DFT results

HfS2 (hafnium(IV) sulfide) (space group No. 60) was studied in HSE, where its V/N equals 21.8 Å³ per atom.
AuCoSn4 (space group No. 123) was studied in r²SCAN, where its V/N equals 22.2 Å³ per atom.
Within MACE-MPA-0 (machine-learned potential), CuGaS6Ti2 (space group No. 146) is found to have a V/N of 18.2 Å³ per atom.
Within r²SCAN, AlNi6Tl3Y2 (space group No. 12) is found to have a V/N of 17.0 Å³ per atom.
Within vdW-DF, BaCuSiZn (space group No. 160) is found to have a V/N of 24.0 Å³ per atom.
Within r²SCAN, Mg2Na2SnTe4 (space group No. 12) is found to have a V/N of 32.4 Å³ per atom.
GaMnPtRu (space group No. 160) was studied in GGA-PBEsol, where its V/N equals 13.7 Å³ per atom.
Within r²SCAN+rVV10, ClCs6Ho21Te34 (space group No. 12) is found to have a V/N of 36.2 Å³ per atom. When it is measured, the volume is 36.34 Å³/atom (293 K, diffraction).
Within r²SCAN, Na2NiGa6Al20O41 (space group Cm) is found to have a V/N of 9.8 Å³ per atom.
Within rSCAN, MoAs (molybdenum monoarsenide) (space group No. 187) (-1% strain applied along the [0001] axis) is found to have a V/N of 16.1 Å³ per atom.
Within GGA-PBEsol, As2Cd2KNa (space group No. 99) is found to have a V/N of 25.3 Å³ per atom.
BaO6Sr2Zn3 (space group No. 5) was studied in r²SCAN+rVV10, where its V/N equals 15.5 Å³ per atom.
Within r²SCAN, AlAsNi6 (space group No. 123) is found to have a V/N of 11.0 Å³ per atom.
Ti5MoN6 (space group P63/mmc) was studied in r²SCAN, where its V/N equals 9.6 Å³ per atom.
Within r²SCAN+rVV10, Br2In2O5Sr3 (space group No. 139) is found to have a V/N of 18.1 Å³ per atom.
Within PET-OMat-S (machine-learned potential), Ga2SiS (space group I-42d) (+1% uniaxial strain along [100]) is found to have a V/N of 22.4 Å³ per atom.
CoFe2Pt (space group No. 139) was studied in BEEF-vdW, where its V/N equals 12.9 Å³ per atom.
Within r²SCAN, ScMgGa4 (space group Immm) is found to have a V/N of 17.7 Å³ per atom.
Within r²SCAN+rVV10, Te3ThTl2 (space group No. 11) is found to have a V/N of 37.3 Å³ per atom.
AsW (space group No. 129) was studied in GGA-PBEsol, where its V/N equals 15.5 Å³ per atom.
Within GGA-PBEsol, BNiRh2Sc (space group No. 123) (+1.5% (110) biaxial strain) is found to have a V/N of 13.0 Å³ per atom.
Within GGA-PBEsol, CdInSi2Sr4 (space group No. 25) (superlattice period 1 + 1) is found to have a V/N of 30.8 Å³ per atom.
Within optPBE-vdW, In2LaO6Sc (space group No. 148) is found to have a V/N of 15.5 Å³ per atom.
Ba3O8Sn2Sr (space group No. 38) was studied in r²SCAN, where its V/N equals 16.1 Å³ per atom.